When SrAl2H2 (space group P-3m1) is calculated with r2SCAN, the Al 3p orbital occupancy per atom is 2.5, the mean energy of the filled aluminum 3p states measured from the Fermi level is -2.91 eV, the H 1s orbital occupancy per atom is 1.3 and the mean energy of the filled hydrogen 1s states measured from the Fermi level is -5.31 eV. We ran r2SCAN with HSE06 band edges on In on Cd's site in CdZn4O5 (space group I-4m2) (in the growth that favours it most) and found that its formation energy (E_F = E_g/2) is -0.91 eV. We ran r2SCAN+rVV10 on platinum plutonium bromide (PtPuBr6) (space group C2/m, monoclinic) and found that its net spin moment is 0.00 μB/atom. We ran HSE06 + spin-orbit coupling on valence-band holes in lanthanum gallium fluoride (LaGaF6) (space group Fm-3m, cubic) (remark: The holes are so heavy that they may hop rather than move in bands, which the calculation assumes) and found that its S at carrier concentration 1e+18 cm⁻³ and T = 900 K is 946 μV K⁻¹, its S at carrier concentration 1e+19 cm⁻³ and T = 900 K is 748 μV K⁻¹, its S at carrier concentration 1e+20 cm⁻³ and T = 900 K is 549 μV K⁻¹ and its S at carrier concentration 1e+21 cm⁻³ and T = 900 K is 351 μV K⁻¹. We ran r2SCAN+rVV10 with HSE06 band edges on K on Nd's site in KNdS2 (space group R-3m) (remark: further charges may be stable) and found that its PL band width W(300 K) for electron capture by the -1 state is 0.42 eV. When GdGaO3(100) with a RuP2(010) overlayer is calculated with r2SCAN+rVV10, the work of interfacial separation is 1.54 J m-2, the minimum interfacial distance is 1.68 Å and the interfacial dipole is 1.93 eV. We ran r2SCAN on gallium phosphide (GaP) (space group Cm, monoclinic) and found that its V/N is 21.0 Å³/atom. In the lab, GaP (F-43m) shows a volume of 20.24 Å³/atom (diffraction). We ran r2SCAN shifted to the HSE06 gap on protactinium titanium oxide (PaTiO4) (space group P2/c, monoclinic) and found that its n_∞ is 3.02, its high-frequency dielectric constant ε_∞ is 9.12, its optical anisotropy Δn in the long-wavelength limit is 0.806, its 589 nm birefringence is 1.264 and its energy at which direct absorption first reaches 1 per micrometre is 1.50 eV. We ran r2SCAN+D3(BJ) on hafnium tin selenide (HfSn2Se6) (space group R-3, rhombohedral) (at 2 GPa) and found that its computed band gap E_g is 0.22 eV. When potassium nickel palladium fluoride (K2NiPd3F12) (space group P1, triclinic) is calculated with r2SCAN+U, the effective density of states for holes at T = 300 K is 1.4e+20 cm^-3, the spacing between the uppermost valence band and the next one of like spin is 0.59 eV and the splitting between the highest spin-up and highest spin-down valence states is 0.02 eV. When PS3F (space group Pc, monoclinic) is calculated with r2SCAN+rVV10 and r2SCAN, the 44 component of the elastic stiffness tensor in Voigt notation is 3.7 GPa, the 55 component of the elastic stiffness tensor in Voigt notation is 5.8 GPa, the 66 component of the elastic stiffness tensor in Voigt notation is 2.0 GPa, the 15 component of the elastic stiffness tensor in Voigt notation is -5.8 GPa, the 25 component of the elastic stiffness tensor in Voigt notation is -2.8 GPa and the 35 component of the elastic stiffness tensor in Voigt notation is 3.2 GPa. We ran r2SCAN on CdPb3Se2STe (space group Cm, monoclinic) (remark: doubtful) and found that its average electron effective mass is 0.28 m_0.